First-principles data

compound  symmetry  case  measured  functional  remark  volume [Å³ per atom]
Sc₃SbTe₂  C2/m  Immm site ordering  -  PBEsol  -  24.5
Cd₂HgSe₂Te  P3m1  -  -  PET-MAD-S 1.6 (machine-learned potential)  -  31.1
Pb₂HgS₃  C2/m  -  -  HSE06  -  26.0
In2GaPSb2  P-4m2  -  -  PBEsol  -  29.4
CsRbH₂  R3m  -  -  r²SCAN  -  29.3
BiAlV₂O₈  P3̄m1  -  -  r²SCAN  -  13.3
Sc₂Hf₃BP₃  P6₃/mcm  -  -  PBEsol  -  15.4
TiCuCoAl  F4̄3m  -  -  r²SCAN  doubtful: a missing or small moment may come from starting with too little spin, or none  12.7
zirconium oxide (ZrO₂)  Pbcn  -  ZrO2 (P21/c): volume = 11.72 Å³/atom (diffraction)  r²SCAN  -  12.4
Ba₈SrB₆N₁₂  Pm3̄m  -  -  r²SCAN  -  18.8
post-perovskite magnesium metagermanate  Cmcm  ε_[010] = +0.75%, uniaxial  unstrained MgGeO3 (C2/c): volume = 10.88 Å³/atom (293 K, diffraction)  rigid-ion Morse (force field)  -  9.4
YScSe2O6F2  Pm  -  -  PBEsol  -  15.3
C₂₀H₁₀Cl₈O₄  P1̄  -  -  SevenNet-l3i5+D3(BJ) (machine-learned potential)  -  12.8
PdZn₂  C2/c  -  -  r²SCAN  -  14.0
BeGa2ThN4  P3121  -  -  r²SCAN  -  11.8
β-molybdenum monoboride  -  (010) plane strained biaxially by -0.5%  unstrained MoB (I41/amd): volume = 10.23 Å³/atom (diffraction)  LDA  -  10.0